DFT results

Cr₂CCl₂ in R3̄m
functional: r²SCAN+rVV10
maximum local moment m_max: 2.37 μB
net magnetization: 0.00 T

MoCrCe₂O₆ in P2₁/c
functional: DFT (r2SCAN)
maximum local moment m_max: 2.28 μB
net magnetization: 0.19 T
energy by which FM order is favored over the best competing order: -47 meV per magnetic atom

L21 InHfRh₂
functional: DFT (r2SCAN)
maximum local moment m_max: 0.22 μB
net magnetization: 0.08 T
abs(P(EF)): 5 %
energy by which FM order is favored over the best competing order: 2.9 meV per magnetic atom

Ni₂Sr₆O₉ in I4/m
functional: DFT (r2SCAN)
maximum local moment m_max: 1.81 μB
net magnetization: 0.00 T
energy by which FM order is favored over the best competing order: -6 meV per magnetic atom

greigite (Fe₃S₄) in Fd3̄m
functional: DFT (r2SCAN)
maximum local moment m_max: 3.44 μB
net magnetization: 0.38 T
abs(P(EF)): 95 %
energy by which FM order is favored over the best competing order: -349 meV per magnetic atom
observed: ordered moment 3 μB (for Fe, 10 K, neutron powder diffraction), saturation moment per atom 0.5343 μB (powder, 5 K, magnetometry)

CrGaCu₂O₄ in P3̄m1
functional: r²SCAN+rVV10
maximum local moment m_max: 2.40 μB
net magnetization: 0.00 T
energy by which FM order is favored over the best competing order: -21 meV per magnetic atom

PbEuTe2 in P4/mmm
functional: r²SCAN+rVV10
maximum local moment m_max: 6.89 μB
net magnetization: 0.00 T
energy by which FM order is favored over the best competing order: -5 meV per magnetic atom

MoY₂Li₂O₅ in C2/c
functional: r²SCAN+U
maximum local moment m_max: 2.19 μB
net magnetization: 0.00 T
energy by which FM order is favored over the best competing order: -293 meV per magnetic atom